Within r²SCAN+U+rVV10, InCrO3 (R-3) is found to have a ΔEf of -2.12 eV/atom.

Within DFT (PBEsol), rock-salt zirconium carbide (Fm3̄m) is found to have a bulk elastic modulus of 237 GPa. In the lab, it shows a bulk modulus of 214.2 GPa (NaCl type (B1), 298 K, porous sample, density 6.118 g/cm3).

Zr2FeSb2 (Pmc21) was studied in DFT (r2SCAN), where its ρ equals 7.42 g cm⁻³, its decomposition energy (negative if stable) equals 75 meV/atom, its E_coh equals 4.80 eV/atom and its DOS at the Fermi level equals 0.56 per eV per atom.

Li2PtSi2 (I41/amd) was studied in DFT (r2SCAN), where its magnetic moment per atom equals 0.00 μB/atom.

Within DFT (PBE), Na2MgSn (P63/mmc) is found to have a ΔEf of -0.21 eV/atom.

TeSe₂ (P3̄m1) (species: O2) was studied in r²SCAN+rVV10, where its energy released on O₂ uptake equals 3.32 eV per molecule and its O₂ mass uptake (step 1) equals 11.2 %.

Within DFT (r2SCAN), NaLaSe2 (R-3m) is found to have a CBM effective mass of 0.65 m₀.

NaMg4AlP4 (C2/m) (gap: HSE06, wavelength: 450, thickness: 500) was studied in r²SCAN with independent particles and HSE06's gap, at long wavelengths, where its static refractive index in the independent-particle approximation equals 2.77 and its Δn(ω→0) in the IPA equals 0.035.

As₂O₅ (arsenic pentoxide) (P2₁2₁2₁) was studied in DFT (r2SCAN), where its ρ equals 4.45 g cm⁻³, its decomposition energy (negative if stable) equals -144 meV/atom and its E_coh equals 4.06 eV/atom. Experimentally, As2O5 (P212121) has a cohesive energy of 4.32 eV per atom. Experimentally, As2O5 (phase not stated) has a density of 4.32 g/cm³ (described as amorphous powder).

Within DFT (r2SCAN), GdAuAl₃ (I4mm) is found to have a maximum local moment m_max of 7.13 Bohr magnetons, a Js of 0.00 T, a modulus of the electron spin polarization P(EF) of 0.0 % and an energy gain of the FM state over the most stable alternative spin configuration of -6 meV per magnetic atom.

Within G0W0 from HSE06, AgCoF3 (R-3c) (start: HSE06) is found to have a G₀W₀(HSE06) fundamental gap of 4.57 eV, a minimum direct quasiparticle gap within a single spin channel (G_0W_0, HSE06 starting point) of 4.62 eV, a CBM spin splitting ΔE_CBM (G₀W₀/HSE06) of 0.00 eV and a splitting between majority- and minority-spin valence band edges in HSE06-based G0W0 of 0.00 eV.

Within r²SCAN+D4, Cl₂O (dichlorine monoxide) (I4₁/amd) is found to have a magnetic moment per atom of 0.00 μB/atom.

Within DFT (PBE), TaCo (Pmma) is found to have a maximum local moment m_max of 0.57 Bohr magnetons, a Js of 0.00 T, a modulus of the electron spin polarization P(EF) of 0.0 % and an energy gain of the FM state over the most stable alternative spin configuration of -5 meV per magnetic atom.

α-calcium silicon nitride was studied in DFT (r2SCAN), where its magnetic moment per atom equals 0.00 μB/atom.

Within PET-OMAD-S+D3(BJ) (machine-learned potential), the (11-20) surface of Ga5P3As2 (R3m) (7.9 Å film) is found to have a γ_surf of 1.05 J/m2.

Within r²SCAN+U+rVV10, FeWCl₆ (Cm) is found to have an average volume per atom of 24.6 Å³ per atom.

Within DFT (r2SCAN), SrMgVN₃ (P2₁) is found to have an IIR of the most intense line of 1854 km/mol per formula unit, a ΣI_IR/V (all modes) of 92.50 km/mol per Å³, a relative contribution of the strongest band to the total infrared intensity of 23 % and a highest Γ-point phonon frequency without LO–TO splitting of 878 cm⁻¹.

Within DFT (PBEsol), BeZnS₂ (P3m1) (-1% uniaxial strain parallel to [0001]) is found to have a bulk elastic modulus of 88 GPa.

Within MACE-MPA-0+D3(BJ) (machine-learned potential), a free-standing 2D crystal of Bi₂Te₂S (R3̄m) (2-layer-thick film) is found to have an energy of cleavage of 0.42 J/m2.

Within DFT (PBE), Gd₃Mg₂Au₅ (R3̄m) is found to have a ΔEf of -0.77 eV/atom.

LiBiO₂ (P4mm) was studied in r²SCAN+rVV10, where its average volume per atom equals 14.0 Å³ per atom. When LiBiO2 (Ibam) is measured, the volume is 14.51 Å³/atom (diffraction).

Pb₂HfTiO₆ (Pmm2) (ε = +1.5% along [010], all other strain components zero) was studied in DFT (PBEsol), where its calculated energy gap equals 2.23 eV.

ZrNbC (R3m) was studied in DFT (PBEsol), where its N(E) within ~0.2 eV of EF equals 0.670 states/eV per atom, its average Fermi velocity equals 3.822 10⁵ m/s, its isotropic shear modulus μ (Hill approximation) equals 42.04 GPa, its Young's modulus E in the Hill approximation equals 116.6 GPa, its elastic stiffness coefficient c11 equals 302.1 GPa and its elastic stiffness coefficient c12 equals 117.0 GPa.

AgF₃ (silver trifluoride) (C2/c) was studied in hybrid DFT (HSE06), where its ΔEf equals -0.95 eV/atom.

Hg3Ge3Si5O17 (P1) was studied in an optimally tuned hybrid (PBE-based, with a spin-orbit correction), where its calculated lowest direct band gap minus fundamental band gap from the optimally tuned hybrid equals 0.00 eV.

Within an independent-particle absorption spectrum (r²SCAN, shifted to HSE06's gap), CsKTeO₃ (P3̄m1) (remark: by direct transitions alone, 0.16 eV above the indirect gap) is found to have a photon energy at α = 1 × 10⁴ cm⁻¹ of 4.84 eV.

Within r²SCAN+U, GdTiO₃ (Pnma) is found to have a magnetic moment per atom of 1.20 μB/atom. In experiments on it, the saturation moment per atom is 1.216 μB (single crystal, 5 K, vibrating-sample magnetometry at 9 T).

Within DFT (r2SCAN), NaGa₂ (P4/nmm) is found to have a magnetic moment per atom of 0.00 μB/atom.

Within an optimally tuned hybrid (PBE-based, with a spin-orbit correction), weberite-type Na₂Te₂O₇ is found to have a calculated lowest direct band gap minus fundamental band gap from the optimally tuned hybrid of 0.02 eV.

Within r²SCAN, of the electrons alone, at long wavelengths, CaIn2Te4 (I422) is found to have a refractive index anisotropy (Δn) of 0.532 and an index of refraction (n) of 3.019.

Mg₁₃Ni₂Pb₂ (Immm) was studied in DFT (r2SCAN), where its ρ equals 3.88 g cm⁻³, its decomposition energy (negative if stable) equals 56 meV/atom, its E_coh equals 2.24 eV/atom and its DOS at the Fermi level equals 0.42 per eV per atom.

Within r²SCAN+rVV10, Na₂La₂SnSe₅ (C2/m) is found to have an average volume per atom of 27.8 Å³ per atom.